Q: What does r²SCAN with HSE06 band edges give for the S_Cl defect in NdOCl [P4/nmm] (under the most favorable growth conditions for the defect) (remark: further charges may be stable)?
A: The defect formation energy at the valence band maximum (q = +3) is -3.61 eV, the defect formation energy at the valence band maximum (q = +2) is -1.77 eV, the defect formation energy at the valence band maximum (q = +1) is -0.52 eV, the defect formation energy at the valence band maximum (q = 0) is 1.36 eV and the defect formation energy at the valence band maximum (q = -1) is 3.30 eV.

Task: estimate the r²SCAN+rVV10 result for GaCr₂Te₄ (gallium chromium telluride) [Fd-3m].
Answer: d ln M/d ln V 0.40 and bulk modulus under hydrostatic loading 54.1 GPa

Task: estimate the AM05 result for Ba₂SrBr₅Cl [Cm].
Answer: electron effective mass 0.34 mₑ

Q: What does r²SCAN give for intermetallic MnZn₁₅ [P-6m2]?
A: The net magnetization is 0.21 μB per atom.

Task: estimate the r²SCAN result for intermetallic LaPtSn₂ [Cmcm].
Answer: per-atom electron population of the occupied Sn(5s) states 1.4, centre of gravity of the occupied Sn 5s states with respect to the Fermi energy -7.72 eV, per-atom electron population of the occupied Sn(5p) states 2.7 and centre of gravity of the occupied Sn 5p states with respect to the Fermi energy -3.07 eV

Q: What does r²SCAN+U give for MgV₄O₅ (magnesium vanadium oxide) [I4/m]?
A: The net magnetization is 0.00 μB per atom.

Q: What does HSE06 give for Rh on Si's site in amorphous Si3N4 (mean over sites) (remark: this method failed its lab check in oxides; a learned potential made the glass; only 3 of 6 sites gave a value)?
A: The effective correlation energy U for charge state 0 is 0.83 eV.

Q: What does r²SCAN give for Lu₃Cu₄Si₄ (lutetium copper silicide) [Immm]?
A: The theoretical electronic band gap is 0.00 eV.

Q: What does r²SCAN give for intermetallic Ti₈TaNb₆ [R-3]?
A: The modulus of rigidity is 19.6 GPa, the E is 55.9 GPa, the ν is 0.43, the mass density is 6.96 g cm⁻³, the bulk modulus under hydrostatic loading is 127 GPa and the elastic anisotropy (universal index) is 0.36.

Q: What does r²SCAN give for ordered Sc₃SiTe₁.₅Se₀.₅ [C2/m]?
A: The optical absorption per unit volume of a small spherical particle in water between 400 and 700 nm is 15 μm²/μm³ and the optical absorption per unit volume of a small spherical particle in water between 700 and 1350 nm is 6.1 μm²/μm³.

Task: estimate the r²SCAN result for intermetallic Sc₄Cu₃Au₂ [C2/m].
Answer: spectral extent of optical hyperbolicity 0.00 eV and mean ε2 over 800–2500 nm (interband only, no Drude term) 33

Task: estimate the HSE06 with spin–orbit coupling result for holes in RhTeCl [C2/m].
Answer: S at carrier concentration 1e+18 cm⁻³ and T = 600 K 724 μV K⁻¹, S at carrier concentration 1e+19 cm⁻³ and T = 600 K 526 μV K⁻¹, S at carrier concentration 1e+20 cm⁻³ and T = 600 K 331 μV K⁻¹ and S at carrier concentration 1e+21 cm⁻³ and T = 600 K 159 μV K⁻¹

Q: What does r²SCAN with spin–orbit coupling give for intermetallic Rh₂CoSn [I4/mmm]?
A: The magnetocrystalline anisotropy constant is 1.27 MJ/m³, the MAE is 0.46 meV per magnetic atom, the magnetocrystalline anisotropy field μ₀H_A is 5.9 T, the magnetic hardness parameter κ is 2.36, the theoretical maximum energy product is 57 kJ/m³ and the net spin magnetization is 0.54 T.
In the lab, it shows a saturation moment per atom of 0.61 μB.

Task: estimate the WC result for intermetallic CuZr [R-3m].
Answer: theoretical electronic band gap 0.00 eV

Task: estimate the r²SCAN result for the (010) surface of Bi₃Y₆TeSe₂ [C2/m] (thickness t = 12.8 Å).
Answer: surface formation energy 0.98 J/m2

Q: What does r²SCAN+rVV10 give for ordered Hg₀.₂₅Cd₀.₇₅S [Pmn2₁]?
A: The density-of-states mass of conduction electrons is 0.13 mₑ, the CB effective density of states at 300 K is 1.2e+18 cm^-3, the energy separation between the two lowest conduction bands is 1.40 eV, the hole mass is 1.1 mₑ, the density of states effective mass of holes is 1.7 mₑ and the hole effective density of states (Nv) at 300 K is 5.4e+19 cm^-3.

Q: What does HSE06+D3 give for IBr [Cmcm]?
A: The HSE06 maximum zone-center phonon frequency without the non-analytical term correction is 191 1/cm, the relative contribution of the most intense peak to the total infrared intensity at the HSE06 level is 56 %, the band strength A of the most intense infrared absorption with the HSE06 hybrid functional is 269 km/mol per formula unit, the HSE06 total integrated infrared absorption intensity per unit volume is 6.74 km/mol per Å³ and the position of the strongest IR peak (HSE06) is 106 1/cm.

Q: What does r²SCAN give for La2Rh3CuAs4 [P-4m2]?
A: The heat of formation is -0.99 eV per atom.

Q: What does DD-r²SCANH with spin-orbit coupling give for CaLa4Si3O13 [P63]?
A: The Eg^dir − Eg (DD-r2SCANH) is 0.00 eV.

Q: What does r²SCAN give for CsMgH₃ (cesium magnesium hydride) [R-3m] (evaluated at temperature T = 300 K)?
A: The lattice thermal conductivity along the a axis is 4.8 W m⁻¹ K⁻¹, the lattice thermal conductivity κl in the b direction is 4.8 W m⁻¹ K⁻¹ and the lattice thermal conductivity along the c axis is 4.4 W m⁻¹ K⁻¹.

Task: estimate the r²SCAN result for Ho₂OSeF₂ [P6₃/m].
Answer: percentage change in lattice constant a for a volume change of 1% 0.38 and percent change in lattice parameter c per 1% change in volume 0.23

Task: estimate the r²SCAN result for Rh₆In₂Si (rhodium indium silicide) [Fm-3m].
Answer: bulk elastic modulus 191 GPa

Q: What does r²SCAN give for the (001) surface of Ta₅NbC₆ (tantalum niobium carbide) [C2/m] (top layer half a layer of Ta₂Nb, then 3 C)?
A: The shift of the outer Ta atoms toward the vacuum, relative to the slab midplane is -0.30 Å and the shift of the outer Nb atoms toward the vacuum, relative to the slab midplane is -0.29 Å.

Task: estimate the MACE-MPA-0 (machine-learned potential) result for ordered Ba₀.₅Sr₀.₅CuSi [P-3m1].
Answer: average volume per atom 24.0 Å^3/atom

Q: What does HISS give for the (110) surface of Fe₂HfF₈ (iron hafnium fluoride) [I-42m] (thickness t = 10.4 Å)?
A: The theoretical electronic band gap is 5.34 eV.

Q: What does HSE06 give for NaCrTi2O6 [C2/c]?
A: The magnitude of the largest Cr magnetic moment within atomic spheres is 2.45 μ_B.

Task: estimate the r²SCAN result for intermetallic Ca₂NiGa₃ [Cm].
Answer: DOS at EF 0.37 per eV per atom

Task: estimate the r²SCAN result for La12AgIn3 [P4/mmm].
Answer: Js 0.008 T and DOS spin polarization at EF 4 %

Q: What does PET-OMat-S (machine-learned potential) give for CuAu₂InSb₂ (copper gold indium antimonide) [P-4m2] (remark: without LO-TO splitting)?
A: The highest phonon wavenumber at q = 0 (without LO–TO splitting) is 140 1/cm.

Task: estimate the r²SCAN result for CaCu4In [F-43m].
Answer: average volume per atom 15.5 Å^3/atom

Q: What does PBEsol give for MnFePt [Imm2] (remark: not the ground state)?
A: The mass density is 12.99 g cm⁻³, the average nearest-neighbor distance ⟨dNN⟩ is 2.572 Å, the a-axis length is 2.730 Å, the b lattice parameter is 3.390 Å, the cell length c is 8.448 Å and the ⟨d⟩ from the Pt site to its 12 NNs is 2.659 Å.

Q: What does PBEsol give for β-V₂Mg₂O₇ (+1.6% axial strain along [100] at fixed cross-section)?
A: The frequency of the lowest Γ-point optical mode (negative values denote imaginary frequencies) is 63.37 1/cm, the average high-frequency dielectric constant is 4.031 and the orientationally averaged refractive index in the long-wavelength limit is 2.008.